Simulation summary

Within PBEsol, AuCd-type MoPt (+2.25% biaxial strain in the (010) plane, other dimensions held) is found to have a density of states within about 0.2 eV of the Fermi level of 0.730 states/eV per atom, a mean Fermi velocity of 3.832 10⁵ m/s, a Drude plasma energy (mean over directions) of 5.021 eV, a resistivity times mean free path, ρλ (mean over directions) of 9.482 10⁻¹⁶ Ω m², an energy relative to the unstrained cell of 32.78 meV/atom and a mean in-plane stress, positive in tension of 14.78 GPa. BaWSiN₄ [I-4] was studied in HSE06, where its volume equals 17.7 Å³ per atom. Within r2SCAN, ZrTiAl₆ [Fm-3m] is found to have a density of 3.83 g/cm³, an energy above competing phases of 43 meV/atom, a cohesive energy of 4.43 eV/atom and a states at Fermi level of 0.50 per eV per atom. Within r2SCAN, OsGa3 [P42/mnm] is found to have a magnetic moment of 0.00 μB per atom. A nanosheet of germanium(II) selenide (GeSe) (+1.6% uniaxial strain in its plane, at right angles to a shortest lattice vector) was studied in PBEsol (remark: doubtful: the k-points may have missed a band edge, or a crossing of bands), where its electron effective mass equals 0.31 electron masses. Within PET-OMAD-S (machine-learned potential), LaZn5 [P6/mmm] is found to have a shear modulus (Hill average) of 38.69 GPa, a Young's modulus (Hill average) of 99.59 GPa, an elastic constant C11 of 118.0 GPa, an elastic constant C12 of 55.44 GPa, an elastic constant C13 of 54.80 GPa and an elastic constant C33 of 137.3 GPa. α-elemental chromium was studied in PBE, where its elastic constant C44 equals 99.97 GPa, its Poisson's ratio (Hill average) equals 0.292, its longitudinal speed of sound in a polycrystal equals 7.549 km/s, its transverse speed of sound in a polycrystal equals 4.094 km/s and its elastic Debye temperature equals 601.7 K. In experiments on Cr (Im-3m), the C44 is 100 GPa (bcc, single crystal, 300 K, adiabatic), the Poisson's ratio is 0.21 (isotropic), the longitudinal speed of sound is 6.65 km/s (polycrystal, 293 K), the transverse speed of sound is 4.005 km/s (polycrystal, 293 K) and the Debye temperature is 630 K (compiled low-temperature limit). Within PBEsol, NbAl3 [I4/mmm] (on the lattice of CuAl3) (remark: doubtful) is found to have a phonon-limited resistivity at 300 K of 24.8 μΩ cm. Within PET-MAD-S 1.6 (machine-learned potential), TiTaCu₂ [Fm-3m] is found to have an elastic constant C11 of 121.3 GPa, an elastic constant C12 of 178.3 GPa and an elastic constant C44 of 46.65 GPa. Within PBE+D3(BJ), a sheet of NbSnS2Se2 [Pm] (3 layers) is found to have a cleavage energy of 0.42 J/m². Sr2CoCrO5 [Pmc21] was studied in r2SCAN+U, where its density equals 5.23 g/cm³. Within LDA, rock-salt CaSe [Fm-3m] (+2.4% biaxial strain in the (001) plane) is found to have a volume of 25.6 Å³ per atom. Na3Mg2Cd4P5 [P3m1] was studied in r2SCAN, where its formation energy equals -0.46 eV per atom. ScNb₃C₄ [Pm-3m] was studied in r2SCAN, where its volume equals 11.4 Å³ per atom. Within r2SCAN, zinc-doped GaAs with a dopant concentration of 10^20.21 cm⁻³, annealed at 475 °C after growth at 1000 °C, an anion share of 0.73 and a hydrogen partial pressure of 10^−1 bar is found to have a log10 of the holes per cm³ of 20.21, an acceptor level of 0.0222 eV, a log10 of the compensating charge per cm³ of 16.73 and a supersaturation of -0.412 eV. Within r2SCAN, CaPd2P2 [I4/mmm] is found to have a spin polarisation of the current, negative for the minority spin of 0.0 %.